DFT results

r2SCAN gives CsRb2KV2O7 (C2/m) a volume per atom of 19.6 Å^3/atom.
PBEsol+U gives ordered Zr0.5Ti0.5O2 (Pmma) (m/n superlattice, m = 2, n = 2) a volume per atom of 13.0 Å^3/atom.
PBEsol gives V2ZrN4 (Cmcm) a volume per atom of 9.5 Å^3/atom.
r2SCAN predicts that BaCuSe2O6 (C2/c) has a volume per atom of 16.6 Å^3/atom. As measured, it has a volume of 16.47 Å³/atom (diffraction).
r2SCAN gives HfAg2F7 (C2/c) a volume per atom of 11.9 Å^3/atom.
r²SCAN+U gives MnCdRb2F6 (Fm-3m) a volume per atom of 16.2 Å^3/atom.
r²SCAN+D3(BJ)-ATM gives scandium tantalate (C2/m) a volume per atom of 13.6 Å^3/atom.
r2SCAN predicts that Mn2Y2C3 (C2/m) has a volume per atom of 12.8 Å^3/atom.
r²SCAN+rVV10 gives Tm5Sb3 (P63/mcm) a volume per atom of 25.6 Å^3/atom. In the lab, Tm5Sb3 (Pnma) shows a volume of 26.37 Å³/atom (273 K, diffraction).
r2SCAN predicts that PtPd6Co (C2/m) has a volume per atom of 14.6 Å^3/atom.
r²SCAN+rVV10 gives GaBeSiP3 (P1) a volume per atom of 17.7 Å^3/atom.
PBEsol predicts that IrPd2NiGe2 (P-4m2) has a volume per atom of 14.3 Å^3/atom.